Task: estimate the HSE12s result for TiIrNi₂Ge₂ (space group P4mm) (remark: without LO-TO splitting).
Answer: highest-frequency Γ mode without LO–TO splitting 309 cm⁻¹

Q: What does HSE06 give for L12 Fe₃Ge (remark: without LO-TO splitting)?
A: The highest-frequency Γ mode without LO–TO splitting is 296 cm⁻¹.

Task: estimate the LDA result for RbAlPH (space group P6₃mc) (+3% equibiaxial strain in (0001)) (remark: without LO-TO splitting).
Answer: highest-frequency Γ mode without LO–TO splitting 1672 cm⁻¹

Task: estimate the HSE06 result for CaLaGaPb (space group Amm2) (remark: without LO-TO splitting).
Answer: highest-frequency Γ mode without LO–TO splitting 170 cm⁻¹

Q: What does r2SCAN give for LaPdP (space group P6₃/mmc) (remark: without LO-TO splitting)?
A: The highest-frequency Γ mode without LO–TO splitting is 269 cm⁻¹.

As measured, CaS (Fm-3m) has a highest zone-centre phonon of 229 cm⁻¹ (single crystal, infrared reflection).
Q: What does r2SCAN give for rock-salt CaS (remark: without LO-TO splitting)?
A: The highest-frequency Γ mode without LO–TO splitting is 228 cm⁻¹.

Task: estimate the r2SCAN result for Co3C (space group Pnma) (remark: without LO-TO splitting).
Answer: highest-frequency Γ mode without LO–TO splitting 604 cm⁻¹

Task: estimate the r2SCAN+U result for Sr₃ScCrO₆ (space group R-3c) (remark: without LO-TO splitting).
Answer: highest-frequency Γ mode without LO–TO splitting 621 cm⁻¹